First-principles data

According to HSE06, the (100) surface of LiH2AsO4 [Pna21] (ending in H (out of LiH2) over O, O, As, 2 O, LiH2, LiH (out of LiH2) and O, from the bulk band edges) has a surface ionisation energy of 8.80 eV.
According to r2SCAN, the (001) facet of Sn(SeO3)2 (tin(IV) selenite) [P21/c, #14] (top layer SeO, then O and O, from the bulk band edges) has a surface ionisation energy of 7.44 eV.
At the HSE06 level, a (11-23)-oriented Li7NbO6 surface [R3, #146] (top layer Li, then 2 Li, from the bulk band edges) shows a surface ionisation energy of 5.74 eV.
At the r2SCAN level, a (001)-oriented Cu2HgSiS4 surface [I-42m, #121] shows a surface ionisation energy of 5.08 eV.
According to HSE06, a (010)-oriented FeSn(PO4)2 surface [P21/m, #11] (top layer 2 O, then FeSnP2O4, from the bulk band edges) has a surface ionisation energy of 6.88 eV.
According to HSE06, a (130)-oriented BaLaAuTe3 surface [Cmcm, #63] (top layer Au, then BaTe, from the bulk band edges) has a surface ionisation energy of 4.31 eV.
According to HSE06, the (11-1) surface of Hg2P3Cl [C2/c] (ending in Hg over Cl, from the bulk band edges) has a surface ionisation energy of 6.03 eV.
At the r²SCAN+U level, a (001)-oriented Mg2NiTa2O8 surface [C2/c, #15] (top layer O, then 2 O, from the bulk band edges) shows a surface ionisation energy of 7.18 eV.
At the r2SCAN level, a (111)-oriented In3GaO6 surface [Ia-3, #206] shows a surface ionisation energy of 6.41 eV.
At the r2SCAN level, a (110)-oriented kesterite-type copper magnesium tin selenide surface (top layer Se, then CuSn, from the bulk band edges) shows a surface ionisation energy of 5.24 eV.
According to HSE06, a (100)-oriented cubic perovskite rubidium cadmium fluoride surface (top layer a half-occupied layer of RbF, then CdF2, from the bulk band edges) has a surface ionisation energy of 7.25 eV.
According to TASK, the (001) surface of SrO2 [Immm] (9.7 Å film) has a surface ionisation energy of 3.10 eV.
According to HSE06, a (010)-oriented V2Te9 surface [C2/c, #15] (top layer 3 Te, then 2 Te, from the bulk band edges) has a surface ionisation energy of 5.03 eV.
At the HSE06 level, a (100)-oriented Cs3MgH5 surface [I4/mcm, #140] (top layer Cs, then 2 H, from the bulk band edges) shows a surface ionisation energy of 3.61 eV.
According to HSE06, the (102) surface of Bi2Cu2O2TeS [P4mm] (ending in Cu over O and S, from the bulk band edges) has a surface ionisation energy of 4.56 eV.
At the r²SCAN+rVV10 level, a (111)-oriented RbHgSbSe3 surface [P21/c, #14] (top layer RbHgSe, then Se, from the bulk band edges) shows a surface ionisation energy of 4.89 eV.
At the r²SCAN+rVV10 level, the (111) surface of Tl2Pb2Te3 [C2/c] shows a surface ionisation energy of 4.46 eV.
According to r²SCAN+U, the (10-1) surface of RbMnF4·H2O [C2/c] (ending in H over HO, from the bulk band edges) has a surface ionisation energy of 6.23 eV.
At the r2SCAN level, a (10-11)-oriented Sr3CaIrO6 surface [R-3c, #167] (top layer O, then SrCa, from the bulk band edges) shows a surface ionisation energy of 2.51 eV.
At the r2SCAN level, a (010)-oriented BaMg2Ti2O7 surface [Imm2, #44] (top layer TiO2, then BaO, from the bulk band edges) shows a surface ionisation energy of 6.41 eV.
At the r²SCAN+rVV10 level, a (110)-oriented ZnBeTe2 surface [I-42d, #122] shows a surface ionisation energy of 5.47 eV.
According to r2SCAN, the (110) facet of Ta3N5 (tantalum(V) nitride) [Cmcm, #63] (top layer 2 N, then N, from the bulk band edges) has a surface ionisation energy of 5.83 eV. Experiment gives Ta3N5 (orthorhombic, Cmcm) a surface ionisation energy of 6.2 eV (nanostructure, UPS).
According to r²SCAN+U, a (110)-oriented MgV2O4 surface [I41/a, #88] (top layer a half-occupied layer of Mg, then V2O4, pattern: 1 of 2 that end so, from the bulk band edges) has a surface ionisation energy of 4.19 eV.
According to WC, a (110) thin film of PbZrF6 (lead hexafluorozirconate) (about 9 Å thick, with Cl for the outermost F) has an ionisation energy of 7.67 eV.